Computed values

Q: What does r2SCAN+U give for CuFeLaO6 (P1, triclinic)?
A: The electrons per atom (filled shells, La 5d) is 1.1, the band centre from the valence band top (filled shells, La 5d) is -2.51 eV, the electrons per atom (filled shells, La 4f) is 0.2, the band centre from the valence band top (filled shells, La 4f) is -1.56 eV, the electrons per atom (filled shells, Cu 3d) is 9.0 and the band centre from the valence band top (filled shells, Cu 3d) is -2.90 eV.

Q: What does HSE06 give for the (100) In2Ti surface (Cmmm, orthorhombic) (8.5 Å thick layer) (remark: doubtful: it includes the strain energy of another functional's geometry)?
A: The surface energy is 0.99 J/m2.

Q: What does r2SCAN+rVV10 give for the HfO2 (110) (Pca21)/Rb2SnCl6 (110) (Fm-3m) interface, coincidence cell 2?
A: The work of separation is 0.415 J/m², the shortest distance across is 2.78 Å and the interface dipole is 0.0935 eV.

Q: What does r2SCAN+U shifted to the HSE06 gap give for U6O11 (Cm)?
A: The refractive index at 589 nm (at 31° from c) is 1.72, the refractive index at 589 nm (along b) is 2.18 and the refractive index at 589 nm (at 11° from a) is 2.39.

Q: What does r2SCAN+rVV10 give for Bi3La4O2Sr2 (I4/mmm, tetragonal)?
A: The states at the Fermi level is 0.30 per eV per atom.

Task: estimate the r2SCAN+U result for Br2NiO6 (P3, trigonal).
Answer: formation energy -0.19 eV/atom

Task: estimate the HSE06 result for N2SeZr2 (P63/mmc, hexagonal).
Answer: calculated band gap 1.14 eV

Q: What does r²SCAN give for Ca2O4Zr (Pbam, orthorhombic)?
A: The shear modulus is 74 GPa and the Young's modulus is 187 GPa.

Q: What does r²SCAN give for ErFe4Al9Si6 (P42/nmc)?
A: The absorption of a small sphere in water (400 to 700 nm) is 7.5 μm²/μm³ and the absorption of a small sphere in water (700 to 1350 nm) is 2.6 μm²/μm³.

Q: What does PBEsol give for CrNi3 (Pmmm, orthorhombic) (+1% (001) biaxial strain) (remark: doubtful: the cells may be in different spin or electronic states, so their differences needn't come from the stated change)?
A: The density of states within about 0.2 eV of the Fermi level is 1.314 states/eV per atom.

Task: estimate the PET-MAD-S 1.6 (machine-learned potential) result for BC3Mo4Ta2 (Amm2, orthorhombic).
Answer: shear modulus (Hill average) 106.4 GPa, Young's modulus (Hill average) 283.3 GPa, highest zone-centre vibration of the computed cell 635.4 cm⁻¹, Poisson's ratio (Hill average) 0.331, longitudinal speed of sound in a polycrystal 6.052 km/s and transverse speed of sound in a polycrystal 3.039 km/s

Task: estimate the r²SCAN result for CaCu2S2 (Pnma, orthorhombic).
Answer: nearest neighbours (Cu–S) 2.31 Å and nearest neighbours (Ca–S) 2.85 Å

Q: What does r²SCAN give for InPd4Zn3 (R-3m, rhombohedral)?
A: The interband ε2 (0.5 eV) is 53, the interband ε2 (0.75 eV) is 18, the interband ε2 (1 eV) is 9.3, the interband ε2 (1.25 eV) is 6.2, the interband ε2 (1.5 eV) is 4.6 and the interband ε2 (2 eV) is 5.3.

Q: What does r2SCAN with HSE06 band edges give for a N_S center in Al2BiS4 (P4/nnc, tetragonal) (in the growth regime where the defect forms most readily) (remark: further charges may be stable)?
A: The formation energy with Fermi level at valence band top (charge +1) is 1.95 eV and the formation energy with Fermi level at valence band top (charge -1) is 3.55 eV.

Q: What does r2SCAN+U give for FeO6PtSr2 (P21/c, monoclinic)?
A: The log moment slope with log volume is 0.02 and the hydrostatic bulk modulus is 170 GPa.

Task: estimate the r²SCAN result for Y2Ir2Si2C (C2/m).
Answer: nearest neighbours (Ir–C) 1.88 Å, nearest neighbours (Ir–Si) 2.40 Å and nearest neighbours (Y–C) 2.64 Å

Q: What does r²SCAN give for Ge3N3Y (C2, monoclinic)?
A: The density is 5.29 g/cm³, the energy above competing phases is 163 meV/atom, the cohesive energy is 4.78 eV/atom and the states at Fermi level is 0.05 per eV per atom.

Task: estimate the r2SCAN+rVV10 result for AgCl3RbTl (P21/m, monoclinic).
Answer: volume 31.4 Å³/atom

Task: estimate the HSE06 result for C6H7BrO4 (P-1, triclinic).
Answer: calculated band gap 5.69 eV

Task: estimate the LDA+SOC result for AlRhU (P-62m, hexagonal).
Answer: calculated band gap 0.00 eV
Measurements on it find a band gap of 0 eV (a metal, no gap).

Q: What does r²SCAN give for Al3Rh4Zn (I4/mmm, tetragonal)?
A: The field gradient Vzz (Rh) is -1.09 ×10²¹ V/m², the field gradient's asymmetry (Rh) is 0.89 and the field gradient Vzz (Zn) is 0.03 ×10²¹ V/m².

Q: What does PBEsol give for BaCu2In (R-3m, rhombohedral) (at the lattice parameters of BaPt2In) (remark: doubtful)?
A: The Drude plasma energy (along c) is 3.063 eV and the resistivity times mean free path, ρλ (along c) is 22.75 10⁻¹⁶ Ω m².

Q: What does r2SCAN+SOC give for FeNiPtTi (Pmmm, orthorhombic)?
A: The magnetic anisotropy constant is 0.83 MJ/m³, the magnetic anisotropy energy is 0.27 meV per magnetic atom, the magnetic anisotropy field is 4.9 T, the magnetic hardness parameter is 2.42, the bound on the energy product is 35 kJ/m³ and the spin magnetisation is 0.42 T.

Q: What does r²SCAN give for As2LaO8Sc (P-3m1, trigonal)?
A: The electrons per atom (filled shells, La 5d) is 1.0, the band centre from the valence band top (filled shells, La 5d) is -2.41 eV, the electrons per atom (filled shells, La 4f) is 0.2, the band centre from the valence band top (filled shells, La 4f) is -1.48 eV, the electrons per atom (filled shells, Sc 3d) is 1.1 and the band centre from the valence band top (filled shells, Sc 3d) is -3.17 eV.

Q: What does Boltzmann equation in r2SCAN+U give for O8Si2V3 (Pc, monoclinic)?
A: The share of the lattice thermal conductivity that is tunnelling between modes in r2SCAN+U at 300 K is 3.23 % and the mean width of the phonons, as a share of their frequency, in r2SCAN+U at 300 K is 1.0 %.

Task: estimate the r2SCAN+rVV10 result for AlAs4Mn3Mo (Pm, monoclinic) (remark: the magnetic order is undecided).
Answer: largest atomic moment 3.78 μB, magnetisation 0.84 T, size of the spin polarisation at Fermi level 12 % and lead of parallel spins over the best other order 0.0 meV per magnetic atom

Task: estimate the HSEsol result for Cd7Hg8O16Pd (P21/c, monoclinic).
Answer: magnetic moment 0.00 μB/atom

Q: What does HSE06 give for C2H7N4NaO2 (Pnma, orthorhombic)?
A: The electronic permittivity is 2.38, the refractive index is 1.54, the birefringence is 0.140, the reflectance below the gap is 0.046 and the electronic polarisability is 10.4 Å³ per formula unit.

Q: What does HSE06+BSE give for GeNb2O8Sr (C2/m, monoclinic) (-2% (001) biaxial strain)?
A: The binding energy of the lowest direct exciton is 1.222 eV, the energy of the lowest bright exciton is 4.745 eV and the refractive index at 589 nm with excitons is 1.931.

Task: estimate the r²SCAN result for CoGa2Mn (P4/mmm, tetragonal).
Answer: states at the Fermi level per eV per atom of its element (Mn 3d) 0.32, states at the Fermi level per eV per atom of its element (Co 3d) 0.49, states at the Fermi level per eV per atom of its element (Ga 4s) 0.012 and states at the Fermi level per eV per atom of its element (Ga 4p) 0.13

Task: estimate the r2SCAN+rVV10 shifted to the HSE06 gap result for Cl4LiSrTl (P21/m, monoclinic).
Answer: refractive index at 589 nm (along b) 1.82, refractive index at 589 nm (nearly perpendicular to the bc plane) 1.82 and refractive index at 589 nm (at 6° from c) 1.87

Task: estimate the r2SCAN+rVV10 result for R-3c AlF3(01-12) on Im-3m W(100) (remark: an idealized interface; this method failed its lab check).
Answer: inverse interface capacitance with relaxed ions -6.9 m²/F and added equivalent oxide thickness with relaxed ions -2.4 Å